Computed values

According to r2SCAN, MgZn4Se3Te2 in Cm (+1% isotropic strain within the (001) plane) has a mean atomic volume of 26.0 Å³/atom.

At the r2SCAN level, Ag6In in R-3 shows a mean atomic volume of 18.1 Å³/atom.

At the r2SCAN+rVV10 level, MnInAlTe4 in I-4 (at 600 K) shows a 3rd-order/2nd-order force ratio in percent for thermal displacements with classical statistics of 29, a 100 × τ_4ph⁻¹/τ_total⁻¹ for heat-carrying modes of 20 and a wave-like tunneling share of κ_L in percent of 4.

At the r2SCAN level, Ga2Se2Te in I4_1md (uniaxial strain ∥ [001]: -1%) shows an elastic strain energy of 0.377 meV per atom and a uniaxial stress σ (positive in tension) of -0.414 GPa.

According to r2SCAN, Zn4As2Se in Cmcm has an n-type DOS effective mass of 0.28 m_0, an effective DOS N_c (T = 300 K) of 3.8e+18 per cm³, an energy of the next conduction band above the lowest one of 0.08 eV, a m_h of 0.22 m_0, a hole density-of-states effective mass of 0.40 m_0 and a valence band effective density of states N_v at 300 K of 6.3e+18 per cm³.

According to r2SCAN+rVV10, InAsS3 in Pnma has a specific heat at constant volume at 298 K of 0.400 kJ/(kg K).

According to G0W0@HSE06, Bi2CuFeO6 in R3 has a smallest direct QP gap between same-spin bands from one-shot GW on HSE06 of 1.85 eV, an exchange splitting of the conduction band minimum from G0W0 on top of HSE06 of 1.71 eV, an E_g (G0W0/HSE06) of 1.54 eV and a VBM exchange splitting ΔE_ex (G₀W₀/HSE06) of 0.29 eV.

At the MACE-MPA-0 (machine-learned potential) level, Sc2RuAlO6 in R-3 shows an incompressibility of 160 GPa.

At the r2SCAN + spin-orbit coupling level, free holes in Ta2PdSe2S4 in C2/m (remark: The undoped crystal's own electrons and holes change the coefficient by 10 μV/K or more up to 10²⁰ per cm³ at 300 K, up to 10²⁰ at 600 K and up to 10²¹ at 900 K, and the second set's often at heavier doping and lower temperature too. Those values, of which some even have their sign reversed, hang on the overlap, and on giving electrons and holes the same relaxation time. r2SCAN can close a real gap. HSE06 gives these bands no gap) shows a thermopower at 900 K for a doping level of 1e+18 cm⁻³ of -21 μV/K, a thermopower at 900 K for a doping level of 1e+19 cm⁻³ of -21 μV/K, a thermopower at 900 K for a doping level of 1e+20 cm⁻³ of -20 μV/K and a thermopower at 900 K for a doping level of 1e+21 cm⁻³ of -2 μV/K.

At the r2SCAN+rVV10 level, AgIn5Te8 in P-42m (T/K = 300) shows a median mean free path of heat carriers of 32 nm, a median group speed of heat-conducting phonon modes of 1.2 km s⁻¹ and a median phonon scattering time for heat-carrying modes of 24 ps.

According to r2SCAN+U, tetragonal perovskite TiSnO3 in P4mm has a theoretical band gap of 1.48 eV. Experiment gives TiSnO3 (R-3) a band gap of 1.82 eV (powder, diffuse reflectance).

At the r2SCAN level, SrMgIn2Al in I-4m2 shows an average interband ε₂ between 800 and 2500 nm of 20.

According to r2SCAN, KAu3Si2 in C2/m has a CIE 1976 lightness of 75, an a* coordinate in CIELAB color space of 0.00, a colour coordinate b* of 6 and a C* of 6.

According to r2SCAN, CaSn2Sb in P4/mmm (-4.5% (001) biaxial strain, out-of-plane dimension fixed) has a mean NN distance of 3.134 Å, a shortest center-to-vertex distance in the Ca coordination polyhedron of 3.134 Å and a maximum first-shell bond length around calcium of 3.350 Å.

According to r2SCAN with HSE06 band edges, a vacant silver site (Va(Ag)) in CaAgP in P-62m (at the defect's most favorable μ limit) has a formation energy ΔE_f with the Fermi level at the center of the bandgap of 0.26 eV.

At the r2SCAN+rVV10 shifted to the HSE06 gap level, Hg2TcBr8 in C2/m shows a n (λ = 589 nm, E at 12° to a) of 2.59, a principal refractive index at 589 nm (12° from b) of 2.63 and a refractive index (589 nm, 6° from c) of 2.73.

At the r2SCAN level, V2MoRu in Fm-3m shows a mean atomic volume of 13.8 Å³/atom.

At the BEEF-vdW level, ZrCoGe in Pnma shows a DOS within ~0.4 eV of E_F of 0.730 states/eV per atom.

At the r2SCAN level, RbHfF5 in Cmce shows a cohesive energy per atom with spin-orbit coupling (SOC) of 5.45 eV/atom.

According to r2SCAN, YTaRu2 in Fm-3m has a spectral position of the reflectivity minimum of 410 nm and a minimum reflectance of the dip of 47 %.

According to PBEsol+DMFT at 600 K with a fixed double counting, paramagnetic, V2FeC2 in I4/mmm (double counting: fixed, bands: pbesol, kelvin: 600) has a DMFT gap in the paramagnetic phase of 0.0 eV, a mass enhancement m*/m from DFT+DMFT of 2.51, a Sommerfeld coefficient γ per formula unit from DMFT of 22.4 mJ/(mol K²), a maximum persistent local moment μ_loc (one Cartesian component, paramagnetic DMFT) of 1.43 Bohr magnetons and a largest equal-time local moment along one axis in DMFT of 2.17 Bohr magnetons.

At the r2SCAN level, Y3Fe2Ge7 in Cmmm shows a magnetization M of 0.00 Bohr magnetons per atom.

At the HSE06 level, NiFe(PO4)2 in R3 shows a theoretical E_g^dir of 1.66 eV.

At the r2SCAN level, Cd2PI in I-42d shows a volumetric mass density of 4.93 g/cc, an energy relative to competing phases of -14 meV per atom and an energy of cohesion of 2.09 eV/atom.

At the r2SCAN+rVV10 level, SrSc2Te4 in Cmcm shows a dE_g/dP of -70.3 meV/GPa, a theoretical volume deformation potential of the band gap a_V of 3.47 eV, a theoretical hydrostatic deformation potential of the lowest direct gap (dE/d ln V) of 1.90 eV and a bulk modulus B of 49.3 GPa.

At the r2SCAN level, Na2Ge3P3 in C2/m shows an incompressibility of 34 GPa.

At the MACE-MPA-0 (machine-learned potential) level, Ba2IrO6 in Fm-3m shows an incompressibility of 53 GPa.

According to r2SCAN+rVV10, Tl2BaTiS4 in Pmn2_1 has an occupied Ti 3d band center relative to the valence band maximum of -2.20 eV, a sulfur 3p occupation number per atom of 4.8 and an occupied S 3p band center relative to the valence band maximum of -2.01 eV.

According to r2SCAN, TiMn6Ge6 in P6/mmm has an interband ε_2 at 3 eV of 15 and an interband ε_2 at 5 eV of 12.

According to r2SCAN, a pair made of magnesium substituting for aluminum and calcium substituting for aluminum (Mg(Al)–Ca(Al)) in α-alumina in R-3c has a binding energy (Ca(Al)^0 + Mg(Al)^0 -> (Ca(Al)-Mg(Al))^0, energy released on pairing) of 0.46 eV, a binding energy (Ca(Al)^0 + Mg(Al)^- -> (Ca(Al)-Mg(Al))^-, energy released on pairing) of 0.27 eV and a binding energy (Ca(Al)^- + Mg(Al)^- -> (Ca(Al)-Mg(Al))^2-, energy released on pairing) of -0.47 eV.

At the r2SCAN level, hcp scandium in P6_3/mmc shows a single-crystal elastic constant C33 of 124 GPa, a single-crystal elastic constant C44 of 35.3 GPa and a single-crystal elastic constant C66 of 32.8 GPa. As measured, it has a C33 of 106.9 GPa (hcp, single crystal, 298 K), a C44 of 27.7 GPa (single crystal) and a C66 of 26.8 GPa (hcp, single crystal, 298 K).

At the r2SCAN level, Sr2Pd2Ga3 in C2/m shows an elastic tensor component C11 of 94.0 GPa, an elastic tensor component C12 of 47.0 GPa, an elastic tensor component C13 of 30.2 GPa, an elastic tensor component C22 of 121 GPa, an elastic tensor component C23 of 59.3 GPa and an elastic tensor component C33 of 116 GPa.